intermetallic BaPdPtBi2 (space group P21/m) was studied in r2SCAN+rVV10, where its formation energy per atom equals -0.69 eV per atom.
intermetallic Hf2NiZn (space group P4/mmm) was studied in r2SCAN, where its 5d-projected electron count per Hf site in the occupied bands equals 3.4, its occupied Hf 5d band centre relative to EF equals -2.31 eV, its 3d-projected electron count per Ni site in the occupied bands equals 8.8, its occupied Ni 3d band centre relative to EF equals -2.39 eV, its 3d-projected electron count per Zn site in the occupied bands equals 9.9 and its occupied Zn 3d band centre relative to EF equals -7.50 eV.
The (010) surface plane of potassium sodium iodide K3Na2I5 (space group Immm) (6.8 Å thick) was studied in PBEsol, where its surface energy σ equals 0.09 J/m².
Sr3AlAs3 (space group Cmce) was studied in r2SCAN + SOC (remark: The undoped crystal's own electrons and holes change the coefficient by 10 μV/K or more up to 10¹⁸ per cm³ at 900 K, and the second set's often at heavier doping and lower temperature too. Those values hang on the gap, and on giving electrons and holes the same relaxation time. r2SCAN usually makes a gap too narrow. HSE06 gives these bands a gap of 1.52 eV), where its undoped a-axis Seebeck coefficient at 600 K equals -595 μV/K, its undoped a-axis Seebeck coefficient at 900 K equals -470 μV/K, its Seebeck coefficient along b at zero doping and T = 600 K equals -506 μV/K, its Seebeck coefficient along b at zero doping and T = 900 K equals -385 μV/K, its Seebeck coefficient Sc of the undoped material at 600 K equals -334 μV/K and its Seebeck coefficient Sc of the undoped material at 900 K equals -390 μV/K.
Measurements on GeO2 (P42/mnm) find a thermal conductivity of 52.9 W/(m K) (film, 1100 nm, along c, 300 K, time-domain thermoreflectance). Within Boltzmann equation in PBEsol, rutile germanium dioxide (space group P42/mnm) (temperature: 300, grain: 20) is found to have a PBEsol-BTE ⟨κ_lat⟩ at 300 K of 41.09 W m⁻¹ K⁻¹, a lattice thermal conductivity along the least conductive direction at 300 K (BTE, PBEsol) of 33.99 W m⁻¹ K⁻¹, a ratio of highest to lowest directional lattice thermal conductivity at 300 K from the Boltzmann transport equation with PBEsol of 1.63, a mean frequency-normalised phonon broadening at 300 K from Boltzmann transport with the PBEsol functional of 0.91 %, an interband tunnelling share of κ_lat at 300 K (Boltzmann equation, PBEsol functional) of 0.60 % and an average lattice thermal conductivity for a grain size of 20 nm at 300 K (BTE, PBEsol) of 13.32 W m⁻¹ K⁻¹.
As measured, MnO (Fm-3m) has a volume of 10.99 Å³/atom (diffraction). manganese(II) oxide (MnO) (space group Pa-3) was studied in r2SCAN+U, where its average volume per atom equals 12.0 Å^3/atom.
Within r2SCAN + SOC, holes in InSbTe2 (space group R3m) (remark: The undoped crystal's own electrons and holes change the coefficient by 10 μV/K or more up to 10²⁰ per cm³ at 300 K, up to 10²⁰ at 600 K and up to 10²⁰ at 900 K, and the second set's often at heavier doping and lower temperature too. Those values hang on the overlap, and on giving electrons and holes the same relaxation time. r2SCAN can close a real gap. HSE06 gives these bands no gap) is found to have a S (300 K, doping 1e+18 cm⁻³) of 15 μV/K, a S (300 K, doping 1e+19 cm⁻³) of 21 μV/K, a S (300 K, doping 1e+20 cm⁻³) of 57 μV/K and a S (300 K, doping 1e+21 cm⁻³) of 27 μV/K.
intermetallic TaVGa2 (space group Amm2) (ε_biax = +0.8% in the (001) plane) was studied in r2SCAN+SOC, where its mean density of states in a window of roughly ±0.2 eV centred on EF equals 0.315 states/eV per atom, its mean Fermi speed equals 3.336 10⁵ m/s, its total energy per atom referenced to zero strain equals 1.592 meV atom⁻¹ and its mean in-plane stress σ∥ (positive = tensile) equals 2.099 GPa.